Computed values

* VGaInF₆ (P312, trigonal): GW (G0W0 from r²SCAN) theoretical min. direct gap 4.32 eV, theoretical Eg^SOC 4.30 eV, renormalisation factor Z at the valence-band maximum 0.74, renormalisation factor Z at the conduction-band minimum 0.84
* GaLa₂N₃ (C2/c, monoclinic): HSE06 hybrid DFT theoretical min. direct gap 2.77 eV
* ordered CuI₀.₅Cl₀.₅ (I-42d, tetragonal): r2SCAN meta-GGA theoretical min. direct gap 1.35 eV, theoretical Eg^SOC 1.30 eV
* Mn₂SbO₆As (Pnma, orthorhombic): r²SCAN+U theoretical min. direct gap 2.66 eV
* ZrSc₂Ag₂S₆ (P-31m, trigonal): HSE06 hybrid DFT theoretical min. direct gap 2.13 eV, theoretical Eg^SOC 1.71 eV
* CsRbNaAs (P-3m1): HSE06 hybrid DFT theoretical min. direct gap 0.86 eV, theoretical Eg^SOC 0.79 eV
* Li₂SiSeS₂ (Cmc2₁, orthorhombic): r2SCAN meta-GGA theoretical min. direct gap 3.41 eV
* Nb₃CuO₈ (P2₁/c, monoclinic): revPBE+D3 theoretical min. direct gap 0.89 eV [experimental value: smallest direct gap 1.45 eV (powder, optical absorption edge)]
* C₈H₁₂FNO₄S (P-1, triclinic): HSE06 hybrid DFT theoretical min. direct gap 4.71 eV, theoretical Eg^SOC 4.60 eV
* C24H16CoN10Se2 (P-1): r²SCAN+rVV10 theoretical min. direct gap 1.33 eV
* Pu₂CrBa₃O₉ (P3m1, trigonal): r²SCAN+U theoretical min. direct gap 1.38 eV, theoretical Eg^SOC 1.31 eV
* RuSi2 (Cmce): HSE06 hybrid DFT theoretical min. direct gap 1.14 eV, theoretical Eg^SOC 1.15 eV